When an isolated sheet of monoclinic ZrSnS₄ (P2/m) (N = 4 layers) is calculated with PET-MAD-S 1.6+D3(BJ) (machine-learned potential), the cleavage energy Ecl is 0.34 J m⁻².
We ran PET-MAD-S 1.6 (machine-learned potential) on hexagonal Nb₂HfC (P6₃/mmc) and found that its elastic stiffness constant C44 is 32.97 GPa, its Poisson's ratio νH in the Hill approximation is 0.359, its speed of sound (longitudinal, polycrystalline) is 4.814 km/s, its isotropic aggregate VS is 2.260 km/s and its Debye temperature (elastic) is 299.6 K.
We ran rev-vdW-DF2 on an isolated sheet of 2H-WS₂ (number of layers: 1) and found that its cleavage energy Ecl is 0.37 J m⁻².
We ran optB88-vdW on otavite (CdCO₃) (R3̄c) (+1.5% strain along [0001], no Poisson relaxation) and found that its E(ε) − E(0) is 0.783 meV/atom and its uniaxial stress (tension positive) is 1.438 GPa.
We ran HSE06 on monoclinic Li₄CuAlSe₄ (P2₁) and found that its theoretical band-gap energy is 3.37 eV.
We ran r2SCAN on rhombohedral CaZnFe₄O₈ (R3m) and found that its ρ is 4.84 g/cm³, its signed distance to the hull of all other phases (positive above) is 81 meV/atom and its cohesive energy per atom is 5.05 eV per atom.
We ran PBEsol on trigonal TaVC₂ (P3̄m1) and found that its elastic stiffness constant C13 is 208.5 GPa, its elastic stiffness constant C33 is 652.5 GPa, its elastic stiffness constant C44 is 172.3 GPa, its directionally averaged bare plasma frequency is 4.353 eV, its in-plane Drude plasma frequency is 4.020 eV and its free-carrier plasma energy in the c direction is 4.954 eV.
We ran PBE on tetragonal YTiSb (I4/mmm) and found that its ρ is 6.10 g/cm³, its signed distance to the hull of all other phases (positive above) is 47 meV/atom, its cohesive energy per atom is 4.79 eV per atom and its density of states at the Fermi energy is 1.21 per eV per atom.
We ran r2SCAN on tetragonal Na₂AlBS₄ (I4̄) and found that its piezoelectric coefficient e33 along the direction of its maximum is 0.69 C m⁻², its hydrostatic piezoelectric coefficient dh is 0.0 pC/N, its maximum thickness-mode coupling k_t² for longitudinal bulk acoustic waves is 6.7 %, its highest e31,f of a substrate-clamped film is 1.97 C m⁻² and its (e31,f²/ε)_max is 34.2 GPa.
When Na2Zr3H4O5 (R3m) is calculated with r²SCAN, of the electrons alone, at long wavelengths, the linear birefringence is 0.086 and the refr. index is 2.099.
When monoclinic As₂O₂Cl₆ (P2₁/c) is calculated with r²SCAN+rVV10, the theoretical band-gap energy is 3.04 eV.
We ran r²SCAN+rVV10 on tetragonal Na₂BaSnS₄ (I4̄2m) and found that its ρ is 3.42 g/cm³ and its cohesive energy per atom is 3.94 eV per atom. Measurements on Na2BaSnS4 (tetragonal, I-42d) find a density of 3.498 g/cm³ (single crystal, calculated from X-ray cell).
We ran r2SCAN on Cu5V2O10 (C2/m) and found that its theoretical band-gap energy is 0.75 eV. Measurements on Cu5V2O10 (P21/c) find a band gap of 2.03 eV (film, spectroscopic ellipsometry).
When orthorhombic BaMgBiAs (Imm2) is calculated with r²SCAN+rVV10, the formation energy per atom is -1.01 eV per atom.
We ran r2SCAN on trigonal HfMoN (P3m1) (at the lattice parameters of HfMoC) and found that its basal-plane resistivity scaling figure of merit (ρ0λ) is 14.07 10⁻¹⁶ Ω m² and its product of resistivity and electron mean free path along the c direction is 13.40 10⁻¹⁶ Ω m².
We ran PET-OMat-S+D3(BJ) (machine-learned potential) on monoclinic Bi₂Se₂S (P2/m) and found that its formation energy per atom is -0.41 eV per atom.
We ran PBE0 on Pb incorporated on the Al sublattice in trigonal AlB₂P₃ (P3m1) (substituted fraction x = 1/4) (remark: doubtful) and found that its net spin magnetic moment per cell is 0.500 μB and its maximum spin magnetic moment on a single atom is 0.116 μB.
When hexagonal Sr₃SeTe₂ (P6̄m2) is calculated with PET-OMat-S (machine-learned potential), the elastic stiffness constant C44 is 19.53 GPa, the Poisson's ratio νH in the Hill approximation is 0.260, the speed of sound (longitudinal, polycrystalline) is 3.606 km/s, the isotropic aggregate VS is 2.054 km/s and the Debye temperature (elastic) is 205.9 K.
We ran r2SCAN on orthorhombic AuTaS₃ (Cmcm) and found that its ρ is 8.47 g/cm³, its signed distance to the hull of all other phases (positive above) is 42 meV/atom and its cohesive energy per atom is 4.78 eV per atom.
We ran SCAN on MgGeAs2 (P3m1) and found that its formation energy per atom is -0.20 eV per atom.
When double perovskite Ba₂LuSbO₆ (gap: HSE06, wavelength: 266, thickness: 500) is calculated with HSE06 (with PBE's spin-orbit coupling added), the theoretical difference between the minimum direct and fundamental band gaps including spin–orbit coupling is 0.00 eV.
When rhombohedral BaInSiH (R3̄m) is calculated with r²SCAN+rVV10, the ρ is 4.85 g/cm³, the signed distance to the hull of all other phases (positive above) is 56 meV/atom, the cohesive energy per atom is 3.45 eV per atom and the density of states at the Fermi energy is 0.02 per eV per atom.
We ran r²SCAN+D4 on monoclinic TiSiAs₄O₁₄ (C2) and found that its formation energy per atom is -1.82 eV per atom.
We ran PBE on rock-salt NbC and found that its near-Fermi-level density of states (DOS, window half-width ≈ 0.2 eV) is 0.374 states/eV per atom and its mean Fermi speed is 7.992 10⁵ m/s.
When hexagonal Na₃Sb (P6₃/mmc) is calculated with PBEsol, the average electron effective mass is 0.06 m0.
We ran PBEsol on cubic TiNbMoAl (F4̄3m) (at the lattice parameters of TiNbMoRu) and found that its ⟨ρλ⟩ (orientational average) is 69.21 10⁻¹⁶ Ω m², its Poisson's ratio νH in the Hill approximation is 0.376, its speed of sound (longitudinal, polycrystalline) is 6.342 km/s, its isotropic aggregate VS is 2.826 km/s and its Debye temperature (elastic) is 383.0 K.
When rock-salt NaCl (Fm-3m) is calculated with SCAN, the cell volume per atom is 21.5 Å3/atom. Experiment gives it a volume of 22.43 Å³/atom (diffraction).
When CuInS2 (R-3m) is calculated with PBEsol (remark: doubtful), the hole eff. mass (directional harmonic avg.) is 0.700 m0. In the lab, CuInS2 (roquesite, I-42d) shows a hole mass of 1.3 m_e (Hall effect).
We ran r2SCAN on rhombohedral LiLuTi₂O₆ (R3) and found that its net magnetic moment μ is 0.00 μB/atom.
When cubic ordered K₀.₅Na₁.₅O (Pn3̄m) is calculated with PBEsol, the extraordinary minus ordinary refractive index is 0.000.
When MgGeP2 (P3m1) is calculated with PBE (remark: doubtful), the near-Fermi-level density of states (DOS, window half-width ≈ 0.2 eV) is 0.173 states/eV per atom.
When cubic Na₃Rh₄Si₄ (I4̄3m) is calculated with r2SCAN, the ρ is 5.02 g/cm³, the cohesive energy per atom is 4.57 eV per atom and the density of states at the Fermi energy is 0.35 per eV per atom.